With r²SCAN, we obtain for Zn2GaAsO6 [C2/c] an α_e of 1.30, a polaronic binding energy of a conduction electron of 88 meV, an e⁻ polaron eff. mass of 0.34 m_e and an average LO phonon energy of 66 meV.

With r²SCAN, we obtain for FeCuP [P4/nmm] an electric field gradient (EFG) V_zz at phosphorus nuclei of -3.05 ×10²¹ V/m² and an EFG asymmetry parameter η at the P site of 0.47.

Calculations on the 155Gd Mössbauer spectrum of GdCoAl5 [P4/mmm] with r²SCAN yield a Gd Mössbauer isomer shift with respect to a source in SmPd3 of 0.44 mm/s, an e²qQ for Gd of -0.15 mm/s, an electric field gradient (EFG) V_zz at gadolinium nuclei of -0.34 ×10²¹ V/m² and an EFG asymmetry parameter η at the Gd site of 0.93.

With r²SCAN+rVV10 with HSE06 band edges, we obtain for the magnesium fluoride (101) (P4_2/mnm)/CaMg2Bi2(0001) (P-3m1) heterojunction, lattice match 2 a valence-band edge of the film above that of the substrate of -7.56 eV and a conduction-band edge of the film above that of the substrate of 1.50 eV.

Calculations on AsCl2Br [P1] (at 8 GPa) with LDA yield an average volume per atom of 20.7 Å^3/atom.

Calculations on orthorhombic lanthanum ruthenium boride (La2Ru5B4) [Fmmm] with r²SCAN yield a density of states at the Fermi level of 0.61 per eV per atom.

With r²SCAN, we obtain for trigonal intermetallic Fe2Al3 [P-3m1] (remark: not the ground state) a lowest Γ-point phonon frequency excluding acoustic modes (imaginary reported as negative) of 90.44 cm-1.

Calculations on cubic sodium europium mercury antimonide (NaEuHgSb) [F-43m] with r²SCAN+rVV10 yield a Eu spin moment magnitude (with SOC) of 6.84 μ_B and a net μ_spin (SOC) of 6.97 μB per formula unit.

Calculations on p-type carriers in tetragonal rhodium tungsten oxide (Rh2WO6) [P4_2/mnm] with r²SCAN + spin-orbit coupling (remark: The undoped crystal's own electrons and holes change the coefficient by 10 μV/K or more up to 10²⁰ per cm³ at 300 K, up to 10²¹ at 600 K and up to 10²¹ at 900 K, and the second set's often at heavier doping and lower temperature too. Those values, of which some even have their sign reversed, hang on the gap, and on giving electrons and holes the same relaxation time. r2SCAN usually makes a gap too narrow. HSE06 gives these bands a gap of 1.21 eV) yield a Seebeck coefficient at 300 K and a carrier concentration of 1e+18 cm⁻³ of -21 uV/K, a Seebeck coefficient at 300 K and a carrier concentration of 1e+19 cm⁻³ of 3 uV/K, a Seebeck coefficient at 300 K and a carrier concentration of 1e+20 cm⁻³ of 190 uV/K and a Seebeck coefficient at 300 K and a carrier concentration of 1e+21 cm⁻³ of 148 uV/K.

Calculations on Al on Zn's site next to a vacancy of Zn in ZnTe [F-43m] with HSE06 yield a pair binding energy for (Al_Zn–V_Zn)^{×} formed from Al_Zn^{•} + V_Zn′ (energy released on pairing) of 0.46 eV and a pair binding energy for (Al_Zn–V_Zn)′ formed from Al_Zn^{•} + V_Zn′′ (energy released on pairing) of 0.70 eV.

Calculations on ZnPdV2O6 [C2/m] with r²SCAN+U (remark: the magnetic order is undecided) yield a maximum on-site magnetic moment of 0.51 μ_B, a saturation magnetic polarisation J_s of 0.04 T, a magnitude of the spin polarisation P at the Fermi energy of 73 % and an energy gain of the FM state over the most stable alternative spin configuration of 0.0 meV per magnetic atom.

Calculations on A-site-ordered perovskite BaCo2LaO6 [P4/mmm] with r²SCAN yield a saturation magnetic polarisation J_s of 0.48 T and a Fermi-level spin polarization of -43 %. When BaCo2LaO6 (P4/mmm) is measured, the saturation moment per atom is 0.4 μB (5 K, SQUID magnetometry).

Calculations on rhombohedral intermetallic Zr2CrZn16 [R3m] with r²SCAN yield a N_4d(E_F) of Zr in states/(eV·Zr atom) of 0.91, a N_3d(E_F) of Cr in states/(eV·Cr atom) of 0.42 and a N_3d(E_F) of Zn in states/(eV·Zn atom) of 0.006.

With r²SCAN, we obtain for rhombohedral intermetallic Y3AgZn8 [R3m] an average volume per atom of 18.0 Å^3/atom.

With r²SCAN, we obtain for rhombohedral InSScSe [R3m] a hole eff. mass (directional harmonic avg.) of 0.312 m_e, a Voigt–Reuss–Hill shear modulus of 20.05 GPa, a VRH Young's modulus of 49.90 GPa, a C11 of 79.46 GPa and a C12 of 21.14 GPa.

Calculations on cubic intermetallic ScNi2 [Fd-3m] with r²SCAN yield a peak center of the strongest Raman line of 248 cm-1.

Calculations on orthorhombic BrClO2Sc2 [Pmm2] with HSE06 yield a theoretical minimum direct band gap of 4.99 eV and a theoretical E_g^SOC of 4.86 eV.

With HSE06 + spin-orbit coupling, we obtain for p-type carriers in B2 rhodium aluminide [Pm-3m] a Seebeck coefficient at 300 K and a carrier concentration of 1e+18 cm⁻³ of -3 uV/K, a Seebeck coefficient at 300 K and a carrier concentration of 1e+19 cm⁻³ of -3 uV/K, a Seebeck coefficient at 300 K and a carrier concentration of 1e+20 cm⁻³ of -3 uV/K and a Seebeck coefficient at 300 K and a carrier concentration of 1e+21 cm⁻³ of -2 uV/K.

Calculations on SrAg2SnSe2S2 [C2] with r²SCAN+rVV10 shifted to the HSE06 gap yield a 589 nm index of refraction with vibration direction approximately normal to (100) of 2.67, a principal refractive index at 589 nm (axis inclined 5° to c) of 3.02 and a RI at 589 nm (along b) of 3.06.

Calculations on Hf7TiO16 [P-1] with r²SCAN yield a square root of the per-axis mean-square displacement (MSD) of Hf at 298 K of 0.053 Å, a square root of the per-axis mean-square displacement (MSD) of Ti at 298 K of 0.063 Å and a square root of the per-axis mean-square displacement (MSD) of O at 298 K of 0.071 Å.

With r²SCAN, we obtain for Y8PdCu2 [C2/m] a free-carrier plasma frequency of 2.04 eV, a root mean square (RMS) electron velocity on the Fermi surface of 2.23 ×10⁵ m/s, a ρ_0 × λ of 27.7 ×10⁻¹⁶ Ω m², a minimum plasma frequency of 1.91 eV, a maximum plasma energy ħω_p of 2.24 eV and a resistivity × MFP along the best axis of 24.8 ×10⁻¹⁶ Ω m².

With r²SCAN, we obtain for Sc5Co4Pt [P4/mmm] (remark: metallic, and in good metals electrons carry most of the heat) a Pugh ratio (K/G) of 1.69, a longitudinal sound velocity of 5.34 km s⁻¹, a speed of sound (transverse waves) of 3.07 km s⁻¹, an average speed of sound of 3.41 km s⁻¹, a Debye temperature T_D of 403 K and a κ_min of 1.0 W m-1 K-1.

Calculations on hexagonal yttrium zirconium bismuth selenide (Y2ZrBi2Se) [P6_3/mmc] with r²SCAN yield a ΔH_f of -1.14 eV/atom.

With r²SCAN, we obtain for trigonal magnesium indium gallium fluoride (MgInGaF6) [P312] (evaluated at temperature T = 300 K) a κ_L along a of 1.4 W m-1 K-1, a κ_lat (b axis) of 1.4 W m-1 K-1 and a lattice thermal conductivity along the c axis of 0.42 W m-1 K-1.

With r²SCAN+rVV10 with HSE06 band edges, we obtain for a Ni-for-Ga substitution (Ni_Ga) in tetragonal Ga2GeTe [I-42d] a ZPL for capture of a valence-band hole (initial charge state -2) of 0.80 eV, a relaxation energy for hole capture in charge state -2 of 0.12 eV, a mean phonon energy E_ph for capture of a hole by the -2 charge state of 18 meV, a lower-bound estimate of the Huang–Rhys parameter S for hole trapping in charge state -2 of 6.7, a crossing-point barrier for nonradiative multiphonon hole capture by the center in charge state -2 of 0.97 eV and a peak photon energy emitted if hole capture by the -2 charge state is radiative of 0.68 eV.

With r²SCAN, we obtain for monoclinic BCaO5Ta [C2/c] an electric field gradient (EFG) V_zz at calcium nuclei of 6.97 ×10²¹ V/m², an EFG asymmetry parameter η at the Ca site of 0.86, a Ca NQCC (absolute value) of 6.87 MHz, a maximum calcium nuclear quadrupole resonance (NQR) frequency of 1.36 MHz, an electric field gradient (EFG) V_zz at tantalum nuclei of -26.5 ×10²¹ V/m² and an EFG asymmetry parameter η at the Ta site of 0.85.

With r²SCAN+rVV10, we obtain for monoclinic rubidium silver protactinium telluride (RbAgPaTe3) [P2_1/m] an electric field gradient (EFG) V_zz at rubidium nuclei of -0.83 ×10²¹ V/m², an EFG asymmetry parameter η at the Rb site of 0.51, a Rb NQCC (absolute value) of 2.67 MHz, a maximum rubidium nuclear quadrupole resonance (NQR) frequency of 1.39 MHz, an electric field gradient (EFG) V_zz at silver nuclei of 2.43 ×10²¹ V/m² and an EFG asymmetry parameter η at the Ag site of 0.44.

Calculations on Mg6Ni5 [Immm] with r²SCAN yield a free-carrier plasma frequency of 4.14 eV, a root mean square (RMS) electron velocity on the Fermi surface of 5.34 ×10⁵ m/s, a ρ_0 × λ of 16.7 ×10⁻¹⁶ Ω m², a minimum plasma frequency of 3.21 eV, a maximum plasma energy ħω_p of 4.87 eV and a resistivity × MFP along the best axis of 12.8 ×10⁻¹⁶ Ω m².

Calculations on orthorhombic cadmium tin arsenide (Cd2SnAs4) [Pnma] (evaluated at temperature T = 300 K) with r²SCAN+rVV10 yield a phonon thermal conductivity (κ_ph) of 2.6 W m-1 K-1, a monoisotopic lattice thermal conductivity of 2.7 W m-1 K-1, a lattice thermal conductivity at a crystallite size of 100 nm of 1.4 W m-1 K-1, a lattice thermal diffusivity (D_lat) of 1.7 mm²/s, a C_V/V of 1.53 MJ/(m³ K) and a heat-capacity-weighted anharmonic linewidth-to-frequency ratio in percent of 1.8.

Calculations on tetragonal intermetallic Ta4TiW5 [P4/mmm] with PBEsol yield a lowest Γ-point phonon frequency excluding acoustic modes (imaginary reported as negative) of 39.53 cm-1.

With r²SCAN, we obtain for icosahedral boron arsenide (B6As) an electron effective mass of 0.34 m_e.

Calculations on Mg2Pd4Zn3 [C2/m] with r²SCAN yield a real part of the dielectric function at 633 nm of -13 and an ε_2 at 633 nm of 11.